First-principles data

| Formula | Space group | Case | Method | Remark | Result | lab value |
|---|---|---|---|---|---|---|
| Al2S3 | R-3c | - | r²SCAN+rVV10 | - | cell volume per atom 17.1 A^3/atom | - |
| lithium iodide | Fm3̄m | - | PBEsol | - | cell volume per atom 25.7 A^3/atom | volume 27.00 Å³/atom (diffraction) |
| HfO₈Ti₃ | Pm | - | PBEsol | - | cell volume per atom 17.4 A^3/atom | - |
| tungsten | - | - | LDA | - | near-Fermi-level density of states (DOS, window half-width ≈ 0.4 eV) 0.475 states/eV per atom; Drude plasma energy ħω_p averaged over directions 8.142 eV; orientationally averaged ρλ figure of merit 7.439 10⁻¹⁶ Ω m² | plasma energy 6.2 eV (295 K, Drude fit); W (Im-3m): product of resistivity and mean free path 10.1 10⁻¹⁶ Ω m² (film, by Fuchs' model, Fuchs-Sondheimer fit of resistivity against thickness) |
| TmPd4In3 | P4/mmm | - | PBE | - | formation energy from the elements -0.66 eV atom⁻¹ | - |
| zinc-blende InP | F-43m | - | PBEsol on HSE06 bands+SOC | - | directionally averaged electron mobility at 300 K 3677 cm²/(V s); isotropically averaged hole mobility (T = 300 K) 168.9 cm²/(V s) | electron mobility 4600 cm²/(V s) (sphalerite, 298 K), hole mobility 200 cm²/(V s) (300 K, handbook's upper value for pure samples) |
| tetragonal tin monoxide | - | ultrathin sheet, 3 layers thick | LDA | - | cleavage energy 0.50 J/m² | - |
| KLaO₆TcTi | P1 | - | r2SCAN | - | net spin moment 0.00 μB per atom | - |
| AlInO₆Sc₂ | R3 | - | PBEsol | doubtful | directionally averaged hole effective mass (harmonic mean) 1.764 m_e | - |
| Fe₂O₅P | C2/c | - | HSE06 | - | maximum atomic magnetic moment μ_max 3.97 μB; magnetization 0.00 T | Fe2O5P (Pnma): ordered moment 4.22 μB (for Fe, the larger of two iron sites, at 12.1 K) |
| BiSr₂Te₂ | Pmn2₁ | - | r²SCAN+rVV10 | - | ρ 5.77 g cm⁻³; formation energy ΔEcp relative to the most competing phases 38 meV/atom; cohesive energy Ec 3.88 eV atom⁻¹; DOS at EF 0.00 per eV per atom | - |
| 3R-silver indium oxide | - | - | PBEsol | - | computed smallest direct gap 1.026 eV | smallest direct gap 3.0 eV (3-layer polytype, powder, diffuse reflectance) |
| ZnMnCl4 | Cmcm | - | a test of r²SCAN+U+rVV10's magnetic order (no splitting calculated) | - | HSE06 mean altermagnetic band splitting 0.000 eV | - |
| Ag₃Sn | Pm3̄m | - | PBEsol | - | cell volume per atom 18.2 A^3/atom | Ag3Sn (Pmmn): volume 18.49 Å³/atom (diffraction) |
| Cl₂I₂Re | Fdd2 | - | HSE06 | - | computed Eg^dir 1.95 eV | - |
| I₃Li | P6̄2m | - | r²SCAN+D4 | - | net spin moment 0.00 μB per atom | - |
| Cs2KHF2 | I4/mmm | - | r²SCAN+rVV10 | - | net spin moment 0.00 μB per atom | - |
| F₆MnSr | Fm3̄m | - | r²SCAN+U | - | ρ 2.85 g cm⁻³; formation energy ΔEcp relative to the most competing phases 48 meV/atom | F6MnSr (BaGeF6 type, R-3m): density 4.43 g/cm³ (powder, X-ray density) |
| LiNi₂O₆Sb | R3 | - | r2SCAN | - | ρ 5.76 g cm⁻³; formation energy ΔEcp relative to the most competing phases 65 meV/atom; cohesive energy Ec 4.45 eV atom⁻¹ | - |
| BeSO4 | I-4 | -1.2% biaxial strain in the (001) plane | PBEsol | - | a-axis length 4.473 Å; length of lattice vector c 6.977 Å; ρ 2.499 g cm⁻³; average distance from each atom to its closest neighbor 1.505 Å; d_min(O–first shell) 1.481 Å; longest O bond length in the first coordination shell 1.622 Å | unstrained BeSO4 (tetragonal, I-4): a = 4.493, c = 6.894 Å, density 2.5 g/cm³ (298 K) |
| lithium gallate | Pmc2₁ | - | HSE06 | - | computed Eg^dir 4.94 eV; ρ 4.23 g cm⁻³; formation energy ΔEcp relative to the most competing phases 8 meV/atom | LiGaO2 (orthorhombic, Pna21): band gap 5.6 eV; LiGaO2 (orthorhombic, point group mm2, Pna21): density 4.187 g/cm³ (single crystal) |
| hcp silver | - | - | revPBE | - | lowest ω_opt(Γ) (< 0 if imaginary) 72.28 cm⁻¹ | - |
| AlCuV | P6₃/mmc | - | r2SCAN | - | ρ 5.68 g cm⁻³; cohesive energy Ec 4.26 eV atom⁻¹; DOS at EF 0.68 per eV per atom | - |
| Mg₃Pb₅S₇Se | R3m | - | PET-MAD-S 1.6 (machine-learned potential) | - | stiffness matrix element C44 44.30 GPa; νH 0.272; longitudinal sound speed in the polycrystalline material 4.101 km/s; aggregate shear-wave velocity VS 2.296 km/s; elastic-constant Debye temperature TD 265.5 K | - |
| Ca2HfS4 | Pbam | carriers: electrons | HSE06 with spin-orbit coupling where it matters | - | CBM effective mass 0.58 m_e | - |
| CuIrSbSn | P3m1 | - | r2SCAN | - | net spin moment 0.00 μB per atom | - |
| Na2Li2CaP2 | R-3m | - | r2SCAN | - | formation energy from the elements -0.82 eV atom⁻¹ | - |
| lithium–sulfur complex in Al₆Ga₃₀N₃₆ | - | - | VASP (PBE+U) | - | transition level referenced to the VBM 1.120 eV; temperature of the DLTS peak 491 K; emission energy 1.97 eV; radiative electron trapping coefficient 0.240 10⁻¹³ cm³/s | - |
| AsIn₃Sb₂ | Imm2 | point defect Zn_In (next to 2 As and 2 Sb), 6.67% Zn doping | PBEsol | - | a-axis length 4.464 Å; unit cell dimension b 13.49 Å; length of lattice vector c 6.348 Å; ⟨dNN⟩ (dopant site, 4-fold coordination) 2.569 Å; relative change in volume per atom -1.683 % | - |
| H₃LiO₅Se | P1 | - | a learned potential, harmonic, on a structure that the potential relaxed and DFT didn't | - | wavenumber of the lowest-lying q = 0 optical phonon computed with an ML potential (negative for an unstable mode) 104 cm⁻¹; maximum phonon frequency at Γ from a machine-learned interatomic potential (no NAC) 3072 cm⁻¹; MLIP-predicted frequency of the softest cell-doubling mode (negative for an unstable mode) 48 cm⁻¹; wavenumber of the largest imaginary mode from a machine-learned force field (written as negative, 0 if absent) 0 cm⁻¹; phonon ω_max (MLIP) 3115 cm⁻¹; mean phonon frequency ⟨ω⟩ (MLIP) 804 cm⁻¹ | - |
| GaLaNi | P6̄2m | - | r2SCAN | - | B0 81 GPa | - |
| CsSbSn | Imm2 | - | HSE06 | - | computed band-gap energy 1.20 eV | - |